| crystal | space group | system | theory | result | lab value |
|---|---|---|---|---|---|
| hexagonal ordered Sr0.5Ca0.5As | P-62m | at 300 K | r²SCAN+rVV10 | phonon frequency below which 50% of the heat is carried 47 cm⁻¹; phonon frequency below which 90% of the heat is carried 98 cm⁻¹ | - |
| δ-BIBO | - | - | DFT (r2SCAN) | magnetization M 0.00 μ_B/atom | - |
| orthorhombic KCdICl2 | Cmcm | - | hybrid DFT (HSE06) | theoretical min. direct gap 3.66 eV; theoretical E_g^SOC 3.39 eV; theoretical direct band gap with SOC 3.43 eV | - |
| C30H34Co2N4O8 | P-1 | - | r²SCAN+rVV10 shifted to the HSE06 gap | direct absorption edge (α = 1 μm⁻¹) 3.75 eV; theoretical offset of the absorption onset above the band gap 0.04 eV; direct absorption coefficient at 589 nm 0.00 per μm; ideal solar conversion efficiency of a 0.5 micron thick PV cell without phonon-assisted absorption 0.3 % | - |
| monoclinic MnIr5 | P2/m | - | r²SCAN, from the Fermi surface | ⟨ħω_p⟩ 5.49 eV | - |
| monoclinic Ba3CuPtO6 | C2/c | - | r²SCAN shifted to the HSE06 gap | long-wavelength index of refraction 2.10; electronic part of the relative permittivity (ε_el) 4.40; RI at 589 nm 2.16; static electronic birefringence 0.130; birefringence Δn at 589 nm 0.160; ν_d 23 | - |
| Ta5Ga3 | I4/mcm | - | DFT (r2SCAN) | mean E_vac for a set of vacancies 2.48 eV | - |
| tetragonal BaIn2Al2 | I4/mmm | - | DFT (r2SCAN) | ε_2 at 0.5 eV excluding the intraband (Drude) term 34; ε_2 at 0.75 eV excluding the intraband (Drude) term 26; ε_2 at 1 eV excluding the intraband (Drude) term 22; ε_2 at 1.25 eV excluding the intraband (Drude) term 27; ε_2 at 1.5 eV excluding the intraband (Drude) term 28; ε_2 at 2 eV excluding the intraband (Drude) term 29 | - |
| monoclinic AcFe2I8 | Cm | - | r²SCAN+U+rVV10 | largest magnetic moment from the spin density integrated over an atomic sphere 3.80 Bohr magnetons | - |
| monoclinic Zn3TeSe2 | Cc | Te interstitial | hybrid DFT (HSE06) | (+2/+1) double donor level above the valence band 0.42 eV; (+2/+1) double donor level below the conduction band 1.86 eV | - |
| trigonal Tl3Cu2NiF9 | P-3m1 | - | hybrid DFT (HSE06) | maximum absolute site-projected moment within Ni spheres 1.76 Bohr magnetons; maximum absolute site-projected moment within Cu spheres 0.85 Bohr magnetons | - |
| hexagonal ScP (scandium monophosphide) | P-6m2 | -1.5% uniaxial strain along [11-20] | CHGNet 0.3.0 (machine-learned potential) | mean atomic volume 19.8 Å³ per atom | unstrained ScP (Fm-3m): volume 18.74 Å³/atom (diffraction) |
| tetragonal Au14AgAl | P4/mmm | - | vdW-DF | density of states within about 0.4 eV of the Fermi energy 0.289 states/eV per atom | - |
| rhombohedral Ta3Cr2 | R-3m | - | OFR2 | density of states within about 0.2 eV of the Fermi energy 0.788 states/eV per atom | - |
| beta-Sr2SiO4 | P21/c | (001) surface, ending in Sr over O | DFT (r2SCAN) | surface relaxation Δz of the outer Sr atoms (relative to the slab center, outward positive) -0.17 Å | - |
| monoclinic Ba3Sn2VO9 | C2/m | - | r²SCAN+U | shortest V–O bond length 1.89 Å; shortest Sn–O bond length 2.04 Å; shortest Ba–O bond length 2.83 Å | - |